DFT results

Calculations on the (011) surface of Sr2Pd2Al [Immm] with r2SCAN yield a work function of 2.61 eV.

With DD-RSH-CAM, we obtain for Nb on Ti's site in hexagonal BaTiO3 [P63/mmc] (site 2a at 0 0 0) (remark: further charges may be stable; The perfect crystal gains by a distortion that a defect or a carrier set off in another calculation, so it is probably unstable at 0 K, and these numbers are for the undistorted form) a transition level above valence band (+1/0) of 4.04 eV.

Calculations on monoclinic CaSnCl6 [C2/m] with r²SCAN+rVV10 yield a mean Bader basin volume (Ca) of 13.4 Å³, a mean Bader basin volume (Sn) of 12.3 Å³ and a mean Bader basin volume (Cl) of 31.4 Å³.

With r2SCAN, we obtain for BaSn3O4 [P-62c] an energy of formation of -1.86 eV per atom.

Calculations on the (10-11) surface of hexagonal AlB2 [P6/mmm] (top layer B, then Al) with r2SCAN yield an outer atoms move out from slab middle (B) of -0.17 Å.

With r²SCAN with HSE06 band edges, we obtain for interstitial H in AuAsO4 [C2/c] a zero phonon line (hole capture at charge 0) of 1.92 eV, a relaxation energy (hole capture at charge 0) of 0.81 eV, a mean phonon energy (hole capture at charge 0) of 64 meV, a lower bound on the Huang Rhys factor (hole capture at charge 0) of 12.6, a classical barrier to nonradiative capture (hole capture at charge 0) of 0.38 eV and an emission peak if radiative (hole capture at charge 0) of 1.11 eV.

With LDA, we obtain for thenardite-type Cd2SiO4 (remark: doubtful: it includes the strain energy of another functional's geometry) an energy of formation of -2.13 eV per atom.

With r²SCAN+U, we obtain for Tl2CuNp3O12 [P-1] a net moment of 0.11 μB per atom.

Calculations on tetragonal Pb2SnS2Te [I4/mmm] with rMS-RPBEl yield a volume of 28.7 Å³ per atom.

Calculations on conduction-band electrons in monoclinic SrCuInS3 [P21/m] with HSE06 with spin–orbit coupling yield a highest power factor over relaxation time (300 K) of 5.5 ×10¹⁰ W/(m K² s), a highest power factor over relaxation time (600 K) of 17 ×10¹⁰ W/(m K² s) and a highest power factor over relaxation time (900 K) of 28 ×10¹⁰ W/(m K² s).

With r²SCAN+rVV10, we obtain for monoclinic Cu3(SeO3)2F2 [C2/m] an energy above hull of 61 meV/atom, a cohesive energy of 3.84 eV/atom and a density of 4.75 g/cm³.

With r²SCAN+rVV10, we obtain for cubic BaPtAs a mean phonon frequency (Ba) of 86 cm-1, a mean phonon frequency (Pt) of 93 cm-1 and a mean phonon frequency (As) of 176 cm-1.

With r2SCAN, we obtain for Ni2In-type SrF2 [P63/mmc] a volume of 14.0 Å³ per atom. Experiment gives SrF2 (Fm-3m) a volume of 15.54 Å³/atom (diffraction).

Calculations on cubic ScIrZnGa [F-43m] with r2SCAN yield a wavelength (dip in reflectance) of 400 nm and a reflectance (dip in reflectance) of 39 %.

With r2SCAN, we obtain for tetragonal Mg4Cu5Zn [P4/mmm] a plasma frequency of 8.05 eV, a rms Fermi velocity of 11.6 ×10⁵ m/s, a resistivity times mean free path of 9.10 ×10⁻¹⁶ Ω m², a lowest plasma frequency of 7.45 eV, a highest plasma frequency of 8.34 eV and a resistivity times mean free path along best axis of 8.41 ×10⁻¹⁶ Ω m².

Calculations on monoclinic MgHg2Te3 [Cc] with HSE06 yield a computed band gap of 1.05 eV.